DFT results

| Formula | Space group | Case | Method | Remark | Result | lab value |
|---|---|---|---|---|---|---|
| monoclinic Gd8O8Br3 | C2/m, monoclinic | - | r2SCAN+rVV10 | - | density 7.19 g cm⁻³; energy relative to competing phases 54 meV/atom; cohesive energy Ec 6.36 eV/atom | - |
| rhombohedral SnTe | R3m, rhombohedral | - | r2SCAN+rVV10 | - | density 6.40 g cm⁻³; energy relative to competing phases -40 meV/atom; cohesive energy Ec 3.27 eV/atom | SnTe (Fm-3m): density = 6.478 g/cm³, cohesive energy = 568 kJ/mol (heats of formation) |
| orthorhombic ordered Mg0.5Zn1.5TiO4 | P222_1, orthorhombic | - | r2SCAN | - | magnetic moment 0.00 μ_B/atom | - |
| CuCr2TeSe2Cl | P41 | - | r2SCAN | - | density 5.38 g cm⁻³; energy relative to competing phases 42 meV/atom; cohesive energy Ec 3.52 eV/atom | - |
| tetragonal CaLaAs | P4/nmm, tetragonal | - | HSE06 | - | calculated band-gap energy 0.00 eV | - |
| orthorhombic K2PtTe2 | Immm, orthorhombic | temperature: 600 | PET-OMat, anharmonic (SCPH), on a structure that the potential relaxed and DFT didn't | - | minimum static SCPH frequency in the supercell at 600 K with a machine-learning interatomic potential 8 cm^-1; static ω of the softest cell-doubling phonon (T = 600 K, SCPH, ML potential) 12 cm^-1; static ω(Γ) of the lowest optical branch at T = 600 K (SCPH, MLIP) 46 cm^-1; lattice anharmonicity σ from SCPH calculations at 600 K with a machine-learned force field 0.34; SCPH atomic volume at 600 K using a machine learning interatomic potential 35.32 Å3/atom; SCPH phonon free energy at 600 K using a machine learning interatomic potential -243.8 meV/atom | - |
| tetragonal PbYO2Cl | I4mm, tetragonal | - | r2SCAN, of the electrons alone, at long wavelengths | - | RI 2.065; birefringence 0.100 | - |
| rhombohedral NaInS2 | R-3m, rhombohedral | - | LDA | without LO-TO splitting | maximum zone-center phonon frequency (no LO-TO splitting) 292 cm^-1 | NaInS2 (rhombohedral layered, R-3m): highest zone-centre phonon = 293 cm⁻¹ (film, 300 K, Raman) |